When CuPt-ordered In0.5Ga0.5P is calculated with LDA, the volume is 22.3 Å³ per atom.
We ran VASP (HSE06 on PBE+U geometries) on the Ca–P defect in a layer of Ga19In17N36 of thickness 30 nm and found that its defect level above the VBM is 0.8035 eV, its electron-capture barrier energy is 0.120 eV, its common logarithm of the Shockley–Read–Hall recombination lifetime is -8.45 s and its IQE at J = 1000 A/cm² is 17.0 %.
We ran r²SCAN on GaSi2As [R3m] and found that its magnetization M is 0.00 μ_B/atom.
We ran GGA-PBEsol on CoRh [#129] and found that its E_f is 0.06 eV/atom.
Measurements on PbPo (Fm-3m) find a volume of 35.77 Å³/atom (diffraction). We ran r²SCAN+rVV10 on PbPo [Fm-3m] and found that its volume is 36.2 Å³ per atom.
Experiment gives WC (P-6m2) a resistivity of 19.157 μΩ cm (298 K). We ran r²SCAN on hexagonal tungsten carbide [#187] and found that its resistivity ρ at 300 K is 12.8 μΩ-cm.
We ran r²SCAN on Mg2PtBe [#194] and found that its E_f is -0.53 eV/atom.
When GdNiSi2 [#63] is calculated with r²SCAN, the mass density is 6.90 g/cm³, the ΔE vs. competing phases is -33 meV/atom, the cohesion energy is 5.35 eV/atom and the N(EF) is 0.35 per eV per atom.
We ran r²SCAN+rVV10 on NiRuSb2 [#11] and found that its magnetization M is 0.00 μ_B/atom.
When TeI (α, P-1) is measured, the optical gap is 1.32 eV (optical). When beta-tellurium monoiodide [#12] is calculated with HSE, the computed smallest valence-to-conduction band separation at the same k-point is 1.49 eV.
When Na2AuN3 [I4/mmm] is calculated with r²SCAN, the computed band-gap energy is 0.00 eV.
We ran PET-OMAD, anharmonic (SCPH) (on a structure that the potential relaxed and DFT didn't) on rock-salt palladium hydride (temperature: 300) and found that its lowest static phonon frequency in the supercell at 300 K (SCPH, machine-learned potential) is 42 1/cm, its lowest cell-doubling ω_static (SCPH, 300 K, MLIP) is 86 1/cm, its anharmonicity measure σ^A at 300 K (SCPH, MLIP) is 0.63, its MLIP-based SCPH lattice vibrational free energy at 300 K is 25.6 meV/atom and its SCPH stabilisation temperature with a machine-learned force field is 0.0 K.